According to r2SCAN, InMg2 in Pnma, No. 62 has an energy above hull of 11 meV/atom, a cohesive energy of 2.06 eV/atom, a states at Fermi level of 0.36 per eV per atom, an unenhanced Sommerfeld coefficient of 2.58 mJ/(mol K²) and a density of 4.02 g/cm³.
At the r2SCAN level, Cu2CaSi2 in I4/mmm, No. 139 shows an energy above hull of 0.0 meV/atom, a cohesive energy of 4.27 eV/atom, a states at Fermi level of 0.29 per eV per atom, an unenhanced Sommerfeld coefficient of 3.40 mJ/(mol K²) and a density of 4.62 g/cm³.
At the r2SCAN level, Al2La3Ca in Pmc21, No. 26 shows an energy above hull of 30 meV/atom, a cohesive energy of 3.81 eV/atom, a states at Fermi level of 0.93 per eV per atom, an unenhanced Sommerfeld coefficient of 13.14 mJ/(mol K²) and a density of 4.62 g/cm³.
At the r2SCAN level, BaIn in I4/mmm shows an energy above hull of 7 meV/atom, a cohesive energy of 2.79 eV/atom, a states at Fermi level of 0.77 per eV per atom, an unenhanced Sommerfeld coefficient of 3.66 mJ/(mol K²) and a density of 5.58 g/cm³.
According to r2SCAN, InPd2Dy2 in P4/mbm, No. 127 has an energy above hull of 0.0 meV/atom, a states at Fermi level of 0.50 per eV per atom, an unenhanced Sommerfeld coefficient of 5.90 mJ/(mol K²) and a density of 9.99 g/cm³.
According to r2SCAN, Ga4Ag5Ba2 in Fmmm, No. 69 has an energy above hull of 72 meV/atom, a cohesive energy of 2.96 eV/atom, a states at Fermi level of 0.53 per eV per atom, an unenhanced Sommerfeld coefficient of 13.8 mJ/(mol K²) and a density of 7.11 g/cm³.
According to r2SCAN, Zn3Pd4Hf in Pmma, No. 51 has an energy above hull of 20 meV/atom, a cohesive energy of 4.03 eV/atom, a states at Fermi level of 0.28 per eV per atom, an unenhanced Sommerfeld coefficient of 5.28 mJ/(mol K²), a density of 11.09 g/cm³ and a formation energy with spin-orbit coupling of -0.627 eV/atom.
According to r2SCAN, In3Y2Ba in P4/mmm, No. 123 has an energy above hull of 31 meV/atom, a cohesive energy of 3.49 eV/atom, a states at Fermi level of 0.63 per eV per atom, an unenhanced Sommerfeld coefficient of 8.82 mJ/(mol K²) and a density of 6.08 g/cm³.
At the r2SCAN level, CuPt2Ba in R-3m, No. 166 shows an energy above hull of 102 meV/atom, a cohesive energy of 4.88 eV/atom, a states at Fermi level of 0.53 per eV per atom, an unenhanced Sommerfeld coefficient of 5.00 mJ/(mol K²), a density of 10.39 g/cm³ and a formation energy with spin-orbit coupling of -0.531 eV/atom.
According to r2SCAN+rVV10, AlIn4S6 in Cc, No. 9 has an energy above hull of 106 meV/atom, a cohesive energy of 3.72 eV/atom, a states at Fermi level of 0.15 per eV per atom, an unenhanced Sommerfeld coefficient of 3.8 mJ/(mol K²) and a density of 4.05 g/cm³.
According to r2SCAN, Cu5Zn8 in I-43m has an energy above hull of 0.0 meV/atom, a cohesive energy of 2.53 eV/atom, a states at Fermi level of 0.15 per eV per atom, an unenhanced Sommerfeld coefficient of 4.5 mJ/(mol K²) and a density of 8.37 g/cm³.
According to r2SCAN, Au6Zr2Hf in C2/m, No. 12 has an energy above hull of 47 meV/atom, a cohesive energy of 4.83 eV/atom, a states at Fermi level of 0.46 per eV per atom, an unenhanced Sommerfeld coefficient of 9.81 mJ/(mol K²), a density of 15.1 g/cm³ and a formation energy with spin-orbit coupling of -0.608 eV/atom.
At the r2SCAN+rVV10 level, La2Pt2Te in P4/mbm shows an energy above hull of 88 meV/atom, a cohesive energy of 5.98 eV/atom, a states at Fermi level of 0.30 per eV per atom, an unenhanced Sommerfeld coefficient of 3.55 mJ/(mol K²), a density of 10.63 g/cm³ and a formation energy with spin-orbit coupling of -1.297 eV/atom.
Experiment gives AlAu2Sc (Fm-3m) a Sommerfeld coefficient of 10 mJ/(mol K²) (roughly, below about 0.9 K, from the heat capacity, on a polycrystal). According to r2SCAN, Heusler AlAu2Sc has an energy above hull of 30 meV/atom, a cohesive energy of 4.35 eV/atom, a states at Fermi level of 0.44 per eV per atom, an unenhanced Sommerfeld coefficient of 4.16 mJ/(mol K²), a density of 11.01 g/cm³ and a formation energy with spin-orbit coupling of -0.755 eV/atom.
According to r2SCAN, Sn3AuBa in I4mm, No. 107 has an energy above hull of 0.0 meV/atom, a cohesive energy of 3.61 eV/atom, a states at Fermi level of 0.23 per eV per atom, an unenhanced Sommerfeld coefficient of 2.75 mJ/(mol K²), a density of 8.02 g/cm³ and a formation energy with spin-orbit coupling of -0.567 eV/atom.
At the r2SCAN level, Cr8Nb3Ti in P3m1, No. 156 shows an energy above hull of 140 meV/atom, a cohesive energy of 4.18 eV/atom, a states at Fermi level of 0.63 per eV per atom, an unenhanced Sommerfeld coefficient of 17.9 mJ/(mol K²) and a density of 7.51 g/cm³.